Simulation summary

| Compound | Symmetry | System | Theory | Result | experimental value |
|---|---|---|---|---|---|
| BaCuRuO5 | No. 15 | - | r²SCAN+U | resistivity times mean free path along worst axis 205 ×10⁻¹⁶ Ω m² | - |
| HfTiS4 | No. 10 | calculated at 300 K | r²SCAN+rVV10 | lattice thermal conductivity within one 100 nm grain (a) 2.1 W/(m K); lattice thermal conductivity within one 100 nm grain (b) 4.0 W/(m K); lattice thermal conductivity within one 100 nm grain (c) 0.75 W/(m K) | - |
| SrPdO3 | No. 167 | - | DFT-r2SCAN | energy above hull 55 meV/atom; cohesive energy 4.46 eV/atom; density 6.52 g/cm³ | - |
| LaInO3/BaZr0.25Ti0.75O3 on Ba0.5Pb0.5SnO3(001) | - | - | a dielectric-dependent hybrid + spin-orbit coupling | hole barrier from the first layer into the second -0.046 eV; calculated first layer's gap 4.824 eV; calculated second layer's gap 3.325 eV | - |
| Sc2Mg3Au2Zn | No. 115 | - | DFT-r2SCAN | field gradient Vzz (Sc) 0.20 ×10²¹ V/m²; field gradient's asymmetry (Sc) 0.57; quadrupole coupling size (Sc) 1.09 MHz; highest NQR line (Sc) 0.225 MHz | - |
| NiP (nickel monophosphide) | No. 36 | - | DFT-r2SCAN | volume 12.2 Å³/atom | NiP (Pbca): volume = 12.72 Å³/atom (diffraction) |
| MgCu2 (111) (Fd-3m) grown on germanium telluride (111) (Fm-3m) | - | - | r²SCAN+rVV10 | shortest distance across 2.47 Å; interface dipole 0.00 eV | - |
| FeCo5 | No. 65 | - | DFT-r2SCAN | colour CIELAB (L*) 83; colour CIELAB (a*) -2; colour CIELAB (b*) 6; colour CIELAB (C*) 6 | - |
| NaAuP | No. 12 | - | DFT-r2SCAN | resistivity times mean free path along worst axis 489 ×10⁻¹⁶ Ω m² | - |
| ZnRu(NH3)4(NO)(OH)Cl4 | No. 36 | - | r²SCAN+rVV10 | volume 11.2 Å³/atom | - |
| chalcopyrite copper aluminum selenide | - | +1% [001] uniaxial strain | SCAN | volume 21.5 Å³/atom | unstrained CuAlSe2 (I-42d): volume = 21.54 Å³/atom (diffraction) |
| Cu2InGaS4 | No. 82 | tin-on-indium substitution (Sn_In), Δμ at the growth limit of lowest defect ΔH_f | r²SCAN with HSE06 band edges | formation energy with Fermi level at valence band top (charge +1) -0.34 eV; formation energy with Fermi level at valence band top (charge 0) 0.91 eV; formation energy with Fermi level at valence band top (charge -1) 2.47 eV | - |